Computed values

r2SCAN run on Sm₂Fe₁₂P₇ (P6̄, #174), neutral Sm vacancy (V_Sm), Wyckoff 1d, x = 1/3, y = 2/3, z = 0.5, samarium-rich growth finished: defect formation energy without geometry optimisation = 3.48 eV, change in the non-4f part of the net moment = 0.6 μB
r2SCAN with HSE06 band edges run on beta-K2CO3 (C2/c), Cl on O's site, site 8f at 0.17 0.4 0.69 finished: ε(+1/0) − E_v = 2.71 eV, E_c − ε(+1/0) = 3.08 eV, ε(0/−1) − E_v = 3.51 eV, E_c − ε(0/−1) = 2.29 eV
r2SCAN run on Sr3Cu2FeO9 (P-3m1) finished: shortest Fe–O bond length = 1.85 angstrom, shortest Cu–O bond length = 1.90 angstrom, shortest Sr–O bond length = 2.69 angstrom
r2SCAN+SOC run on Cs3H2I3 (P-1) finished: spin splitting ΔE_VB = 0.00 meV, spin-splitting parameter α of the valence band = 0.00 eV Å, magnitude of the conduction-band spin splitting = 0.00 meV, spin-splitting strength α in the conduction band = 0.00 eV Å
M06-HF run on ordered Mg₀.₂₅Zn₀.₇₅S (P4̄3m, #215), (001) in-plane biaxial strain of -4.5% finished: calculated minimum direct band gap = 8.451 eV; vs measured: Mg0.25Zn0.75S (alloy, P63mc): band gap = 3.95 eV (film, 300 K, optical transmission)
r2SCAN+rVV10 shifted to the HSE06 gap run on Cs₃Sm₂HoTe₆ (C2/m, #12) (remark: 4f levels left out) finished: calculated absorption threshold measured from the band-gap energy = 0.84 eV, optical absorption edge at 10 μm⁻¹ (direct transitions only) = 2.80 eV, α_dir(589 nm) = 0.00 per μm, ideal solar conversion efficiency of a 0.5 micron thick PV cell without phonon-assisted absorption = 5.7 %
r2SCAN+D4 run on H₂Si₂O₃ (R3̄m, #166) finished: E_exf = 13.3 meV Å⁻², exfoliation energy without dispersion correction = 4.3 meV Å⁻²
r2SCAN+rVV10 run on ordered CdTe₀.₈Se₀.₂ (P3m1, #156), temp. 300 K finished: size of cubic forces relative to harmonic forces in per cent for classical thermal motion = 25, % of heat-carrying phonon scattering from 4ph processes = 31, coherence contribution to lattice thermal conductivity in percent = 6
r2SCAN with HSE06 band edges run on Hf₂(CN₂)N₂ (P3̄m1, #164), interstitial N (Nᵢ), host decomposition products as atomic reservoirs (remark: further charges may be stable) finished: formation energy in the -3 charge state with the Fermi level at the valence band maximum = 9.53 eV
PBEsol run on GaAlInB₂N₅ (Cm, #8), (001) in-plane biaxial strain of -0.8% finished: lowest zone-center optical phonon frequency (negative if imaginary) = 113.9 cm-1, ε_∞ (isotropic average) = 5.947, long-wavelength refractive index n_∞ averaged over polarisation directions = 2.439
r2SCAN run on Y₅Ir₂In (I4/mcm, #140) finished: number of 4d electrons per yttrium atom in filled states = 1.9, mean energy of the filled yttrium 4d states measured from the Fermi level = -2.14 eV, number of 5d electrons per iridium atom in filled states = 8.1, mean energy of the filled iridium 5d states measured from the Fermi level = -2.72 eV, number of 5s electrons per indium atom in filled states = 1.2, mean energy of the filled indium 5s states measured from the Fermi level = -5.76 eV
r2SCAN run on ScB₁₂ (Fm3̄m, #225) finished: elastic shear modulus = 203 GPa, Young's modulus = 467 GPa
r2SCAN+rVV10 run on Cr₃Mn₂ (P4̄2₁m, #113) finished: maximum atomic magnetic moment μ_max = 3.47 μB, magnetisation μ_0M = 0.25 T, absolute spin polarisation at the Fermi level = 14 %
r2SCAN+rVV10 with HSE06 band edges run on P21/m ZrSe3(001) on F-43m AlSb(110) finished: valence band offset ΔE_v (positive if lower in the substrate) = -0.35 eV, conduction band offset ΔE_c (positive if lower in the substrate) = -0.95 eV
r2SCAN with HSE06 band edges run on half-Heusler ScPdSb (F-43m), Pd vacancy, in the growth that favours it most (remark: further charges may be stable) finished: formation energy in the 0 charge state with the Fermi level at the valence band maximum = 0.59 eV
r2SCAN+rVV10 with HSE06 band edges run on Ag₂CdSnSe₂S₂ (Fmm2, #42), Sn vacancy (V_Sn) finished: zero-phonon line for electron capture in charge state +2 = 0.58 eV, d_FC (electron capture, initial charge state +2) = 0.49 eV, mean phonon energy E_ph for capture of an electron by the +2 charge state = 24 meV, S (Huang–Rhys, lower bound) for e⁻ capture at q = +2 = 20.7, classical energy barrier to non-radiative electron capture by the defect in charge state +2 = 0.00 eV
r2SCAN with HSE06 band edges run on defect chalcopyrite ZnGa₂S₄, antisite S on the Zn sublattice (S_Zn) (remark: further charges may be stable) finished: E_ZPL (hole capture, initial charge -1) = 2.14 eV, d_FC (hole capture, initial charge state -1) = 1.02 eV, average phonon energy for hole capture in charge state -1 = 20 meV, S (Huang–Rhys, lower bound) for h⁺ capture at q = -1 = 50.9, ΔE_b (classical, nonradiative hole capture, q = -1) = 0.31 eV, vertical emission energy for radiative hole capture by the -1 state = 1.13 eV
r2SCAN run on AuTaBr₆ (R3̄, #148), under 2 GPa finished: conduction-band effective mass = 0.85 m_e
r2SCAN run on ZrPdAl (P6₃/mmc, #194) finished: abs. cross section per particle volume (small sphere in water, 400–700 nm) = 15 μm²/μm³, abs. cross section per particle volume (small sphere in water, 700–1350 nm) = 4.3 μm²/μm³
r2SCAN+SOC run on C₁₂H₂₂Si₂ (P2₁/c, #14) finished: spin splitting ΔE_VB = 0.00 meV, spin-splitting parameter α of the valence band = 0.00 eV Å, magnitude of the conduction-band spin splitting = 0.00 meV, spin-splitting strength α in the conduction band = 0.00 eV Å
DD-r2SCANH with spin-orbit coupling run on rhombohedral YOF finished: DD-r²SCANH direct–fundamental gap difference E_g,dir − E_g = 0.00 eV
r2SCAN run on Ca₂Pd₃AgSn₄ (P4̄m2, #115) finished: C11 = 106 GPa, C12 = 50.6 GPa, C13 = 76.6 GPa, C33 = 114 GPa, C66 = 17.8 GPa
r2SCAN with HSE06 band edges run on chalcopyrite BeSiN₂, interstitial N (Nᵢ), in the growth limit that most favours this defect (remark: further charges may be stable) finished: defect formation energy at mid-gap = 6.95 eV
r2SCAN run on B4 MgSe finished: volume = 26.3 Å³/atom